Calculations on Zn2GeO4 (space group R-3) with DFT-HSE06 yield a calculated band gap of 4.05 eV. Experimentally, Zn2GeO4 (R-3) has a band gap of 4.68 eV.
Calculations on Cd6S2Se3Te (space group P31m) with DFT-HSE06 yield a calculated band gap of 1.71 eV.
Calculations on Br2ClMnNa (space group Cmcm) with DFT-HSE06 yield a calculated band gap of 4.48 eV.
With DFT-HSE06, we obtain for CoTaTe2 (space group P21/c) a calculated band gap of 0.08 eV.
Calculations on ZrMnPt2 (space group I-4m2) (spins parallel) with HLE17 yield a calculated band gap of 0.00 eV.
Calculations on CuPt-type AlInP2 (+2% uniaxial strain along [0001], other dimensions held) with DFT-r2SCAN yield a calculated band gap of 1.60 eV. As measured, In0.5Al0.5P (zincblende random alloy, F-43m) has a smallest direct gap of 2.6 eV (film, low-temperature optical absorption).
Calculations on ClF2In3 (space group P213) with DFT-r2SCAN yield a calculated band gap of 2.11 eV.
Calculations on CdMg2Te4Zn (space group Cm) with TPSSh yield a calculated band gap of 2.20 eV.
With DFT-PBEsol, we obtain for Ag2AlBS4 (space group I-4) (-0.75% biaxial strain in the (001) plane) a calculated band gap of 2.03 eV.
Calculations on Be2Cd2S3Se (space group R3m) (-1.5% uniaxial strain along [1-100]) with DFT-HSE06 yield a calculated band gap of 2.57 eV.
With DFT-r2SCAN, we obtain for AgCa3Pt2 (space group P4/mmm) a calculated band gap of 0.00 eV.
With DFT-r2SCAN, we obtain for Ga2MnTi (space group P4/mmm) a calculated band gap of 0.00 eV.